HSE predicts that Cs2Rb2RuO4 [C2/m] has a calculated VBM–CBM gap of 1.98 eV. HSE predicts that the (100) surface of SrCaTi2O6 [I-42m] (5.4 Å film) has a calculated VBM–CBM gap of 4.76 eV. PBEsol+DMFT gives CuSnO2 [No. 12] ((010) biaxial strain, ε = -3%) a calculated VBM–CBM gap of 1.73 eV. HSE predicts that Sr4Cu6F19 [No. 197] has a calculated VBM–CBM gap of 0.00 eV. HSE predicts that TlAgMg2F6 [Fm-3m] has a calculated VBM–CBM gap of 4.00 eV. PBEsol+DMFT predicts that the (110) surface of VCrFeSi [F-43m] (4.0 Å film) has a calculated VBM–CBM gap of 0.00 eV. HSE06+D3(BJ) gives TiP4 [No. 65] a calculated VBM–CBM gap of 0.00 eV. r²SCAN gives Be2Sn2P3Bi [No. 5] a calculated VBM–CBM gap of 0.34 eV. HSE gives the (100) surface of Ti2Ni2Ga [No. 127] (10.0 Å thick) a calculated VBM–CBM gap of 0.00 eV. AM05 predicts that HfS [P63/mmc] (on the lattice of TiS) has a calculated VBM–CBM gap of 0.00 eV. r²SCANh gives BaPd(IO3)4 [P1] (on the r2SCAN structure) a calculated VBM–CBM gap of 3.36 eV. When it is measured, the band gap is 1.97 eV (UV-vis diffuse reflectance). PBE0 predicts that Ge2Bi2Te5 [No. 1] has a calculated VBM–CBM gap of 1.05 eV.